AgCl₆LaLi₂ (R3) by r2SCAN shifted to the HSE06 gap -> E_onset (direct absorption, α = 1/μm) 5.57 eV, theoretical onset energy in excess of the band gap Eg 0.21 eV, E_onset (direct absorption, α = 10/μm) 5.68 eV, absorption coefficient at 589 nm from direct transitions 0.00 per μm, theoretical maximum power conversion efficiency of a 0.5 μm thick solar cell from direct absorption 0.0 %
PRe (P6̄m2) by r2SCAN+rVV10 -> theoretical electronic band gap 0.00 eV
kesterite-type Cu₂GeS₄Zn by HSE06+D3 -> ΔEf -0.58 eV atom⁻¹
AlV₃ (Pm3̄n) by mBEEF -> theoretical electronic band gap 0.00 eV [expt.: band gap = 0 eV (A15, a metal, no gap)]
orthorhombic AgF₂, (100) slab, terminated by half a layer of F over half a layer of Ag, F, half a layer of F and Ag, from the bulk band edges by DFT (r2SCAN) -> surface ionization potential (IP) 7.31 eV
interface between CuPd(110) and SrHfO₃(001) by r2SCAN+rVV10 (remark: this method failed a lab check: a work of adhesion's change between two substrates) -> work of separation (WoS) 1.36 J/m^2, metal–substrate work of adhesion Wa (not exceeding 2σ_metal) 1.36 J/m^2, wetting angle 108 degrees
BaO₆SrTiV (F4̄3m), lattice fixed to that of SrBaZrVO₆ by TPSS -> D(E) averaged from about 0.2 eV below to about 0.2 eV above EF 0.311 states/eV per atom, spin polarization P close to the Fermi level 96.88 %, largest local spin magnetic moment μ_spin 0.893 μ_B
Gd₂O₁₂W₃ (Pbcn) by DFT (r2SCAN) -> G-modulus 15.1 GPa, Young modulus 39.5 GPa, negative ratio of transverse to axial strain 0.30, ρ 4.73 g/cm^3, bulk modulus 30.2 GPa, universal elastic anisotropy (AU) 1.2 [expt.: Gd2O12W3 (C2/c): density = 7470 kg/m³]
2H beta-CCuNS, hole carriers by HSE06 + spin-orbit coupling -> Seebeck coefficient at room temperature and a carrier concentration of 1e+18 cm⁻³ 533 μV/K, Seebeck coefficient at room temperature and a carrier concentration of 1e+19 cm⁻³ 337 μV/K, Seebeck coefficient at room temperature and a carrier concentration of 1e+20 cm⁻³ 159 μV/K, Seebeck coefficient at room temperature and a carrier concentration of 1e+21 cm⁻³ 48 μV/K
FeNb₈ (Fmmm) by r2SCAN with the coupling to phonons -> γ (r2SCAN, with SOC correction if any) 35.77 mJ/(mol K²)
non-crystalline Si₃₃.₃₃O₆₆.₆₇, Ir substitutional on Si by hybrid DFT (HSE06) (remark: this method failed its lab check; a learned potential made the glass; HSE06 spreads holes too much in silica) -> σ[ε(+1/0)] over sites, level referenced to the VBM 0.34 eV, σ[ε(0/-1)] over sites, level referenced to the VBM 0.07 eV, σ[ε(-1/-2)] over sites, level referenced to the VBM 0.36 eV
FeGe₂RuY (I4̄m2) by DFT (r2SCAN) -> resistivity × MFP, worst axis 25.4 ×10⁻¹⁶ Ω m²
Pd₅TaZn (P4/mmm) by DFT (r2SCAN) -> C11 265 GPa, C12 129 GPa, C13 137 GPa, C33 213 GPa, C44 92.7 GPa, C66 97.3 GPa
Ca₂CuGa₇ (P4̄m2) by DFT (r2SCAN) -> absorptive part ε2 of the interband dielectric function averaged from 800 to 2500 nm 27
BaGe₂Li₂Mg₂ (R3̄m), hole carriers by r2SCAN + spin-orbit coupling (remark: The undoped crystal's own electrons and holes change the coefficient by 10 μV/K or more up to 10²⁰ per cm³ at 300 K, up to 10²⁰ at 600 K and up to 10²⁰ at 900 K, and the second set's often at heavier doping and lower temperature too. Those values, of which some even have their sign reversed, hang on the overlap, and on giving electrons and holes the same relaxation time. r2SCAN can close a real gap. HSE06 gives these bands no gap) -> Seebeck coefficient at room temperature and a carrier concentration of 1e+18 cm⁻³ -33 μV/K, Seebeck coefficient at room temperature and a carrier concentration of 1e+19 cm⁻³ -29 μV/K, Seebeck coefficient at room temperature and a carrier concentration of 1e+20 cm⁻³ 22 μV/K, Seebeck coefficient at room temperature and a carrier concentration of 1e+21 cm⁻³ 22 μV/K
SnSb2Te4 (R-3m), -0.5% uniaxial strain along [1-100] by r2SCAN+rVV10 (remark: without LO-TO splitting) -> top zone-centre optical mode 169 cm⁻¹ [expt.: unstrained SnSb2Te4 (R-3m): highest zone-centre phonon = 160.9 cm⁻¹ (Raman scattering)]
SrGe2O5 (P-1), electrons by r2SCAN + spin-orbit coupling -> Seebeck coefficient at 600 K and a carrier concentration of 1e+18 cm⁻³ -449 μV/K, Seebeck coefficient at 600 K and a carrier concentration of 1e+19 cm⁻³ -255 μV/K, Seebeck coefficient at 600 K and a carrier concentration of 1e+20 cm⁻³ -95 μV/K
alpha-Bi₂O₅Se, Mg substitutional on Bi, Wyck. 4c, x/a = 0.38, y/b = 0.25, z/c = 0.47 by hybrid DFT (HSE06) -> (+1/−1) level relative to the valence band maximum 0.64 eV, (+1/−1) level's depth below the conduction band minimum 3.42 eV
Xe (P6₃/mmc), at 3 GPa by DFT (r2SCAN) -> theoretical lowest direct bandgap 7.145 eV [expt.: Xe (fcc, Fm-3m) at ambient pressure: band gap = 9.3 eV]
Sr3Ca3Ag4 (Amm2) by DFT (r2SCAN) -> R at λ = 450 nm 63 %, R at λ = 550 nm 65 %, R at λ = 633 nm 71 %, R at λ = 650 nm 73 %
CuMg₂Zr (P4mm) by DFT (r2SCAN) -> CIELAB lightness L* 77, colour parameter a* 2, yellowness (b*) -4, chroma C* 4
GaZr₃ (I4/mmm) by DFT (r2SCAN) -> principal component of the electric field gradient at the gallium site 1.86 ×10²¹ V/m², Ga quadrupolar asymmetry parameter ηQ 0.00, Ga NQCC (absolute value) 7.70 MHz, highest nuclear quadrupole resonance frequency of gallium 3.85 MHz
ordered Hf₀.₅Zr₀.₅O₂ (Pc), Sr substitutional on Hf next to a Sr substitutional on Hf, alloy in an ordered configuration by DFT (r2SCAN) (remark: Sr_Hf–Sr_Hf(-4) can rearrange into a lower defect) -> metastable (−3/−4) level relative to the valence band maximum 0.88 eV
GaLiO₆Si₂ (C2/c), n-type carriers by r2SCAN + spin-orbit coupling -> peak thermoelectric power factor per relaxation time at room temperature 2.8 ×10¹⁰ W/(m K² s), peak thermoelectric power factor per relaxation time at 600 K 7.8 ×10¹⁰ W/(m K² s), peak thermoelectric power factor per relaxation time at 900 K 14 ×10¹⁰ W/(m K² s)
CaNiRhSn₂ (I4̄m2) by SevenNet-l3i5 (machine-learned potential) (remark: without LO-TO splitting) -> top zone-centre optical mode 209 cm⁻¹
PdRb₂STe (Imm2) by rev-vdW-DF2 -> ΔEf -0.86 eV atom⁻¹
GeTe₄Y₂ (C2/m) by r2SCAN+rVV10 -> gravimetric heat capacity at constant volume (298 K) 0.224 J g⁻¹ K⁻¹
LaIr2Si2 (I4/mmm) by DFT (r2SCAN) -> C11 321 GPa, C12 129 GPa, C13 90.1 GPa, C33 196 GPa, C44 117 GPa, C66 148 GPa
Ba2Au4InSi3 (P-4m2) by DFT (r2SCAN) -> energy width ΔE of the hyperbolic window 0.00 eV, absorptive part ε2 of the interband dielectric function averaged from 800 to 2500 nm 24
GeSeTe (P1) by r2SCAN+rVV10 -> occupation n_4s per Ge atom 1.4, Ge 4s-band center vs. VBM (occupied states) -9.80 eV, occupation n_4p per Ge atom 2.4, occupation n_5s per Te atom 1.8, Te 5s-band center vs. VBM (occupied states) -11.11 eV, occupation n_5p per Te atom 4.1
I₁₉IrLi₂O₁₄Y₁₄ (P1̄) by DFT (r2SCAN) -> G-modulus 21 GPa, Young modulus 51 GPa
Cl₂GaI (C2/m), at 3 GPa by PET-OMat-S+D3(BJ) (machine-learned potential) -> volume 27.8 A^3/atom